Formula, Space group, System, Functional, Remark, Volume [Å³ per atom], lab value
scheelite-type silver pertechnetate, -, -, HSE06, -, 15, "volume = 13.84 Å³/atom (100 K, diffraction)"
HfZr₂Sn, P4/mmm, -, r2SCAN, -, 22, -
Y₆Ir₂Sn, Immm, -, r2SCAN, -, 26, -
Y₂Rh₁₂Ge₇, P6̄, -, r2SCAN, -, 16, -
Cu5Au, Cm, -, r2SCAN, -, 13, -
Ge₂S₃F, R3, -, r2SCAN+rVV10, -, 21, -
Sr₂GaSbO₆, I4/m, -, r2SCAN, -, 12, -
Sr2Cr2OSe2F2, I4/mmm, -, r2SCAN, -, 18, -
GdRuCu, Imma, -, r2SCAN, -, 17, -
titanium disulfide, P4₂/mnm, -, GFN1-xTB (tight binding), doubtful: it relaxed to a cell whose proportions differ from the given one's by over 8%, 18, TiS2 (C2/m): volume = 39.12 Å³/atom (diffraction)
InGeTe, R-3m, -, vdW-DF3-opt2, -, 31, -
LiHgO, C2/m, -, r2SCAN+rVV10, -, 14, -
CsKAg2ZrS4, P2, +1.2% biaxial strain in the (010) plane, PET-OMat-S (machine-learned potential), -, 30, -
Ca₂BiTaO₆, Fm3̄m, -, r2SCAN, -, 15, -
Ge₄S₃Te, R3m, -, r2SCAN, -, 25, -
Cs₃Fe₂GaO₆, P2₁, -, r2SCAN, -, 18, -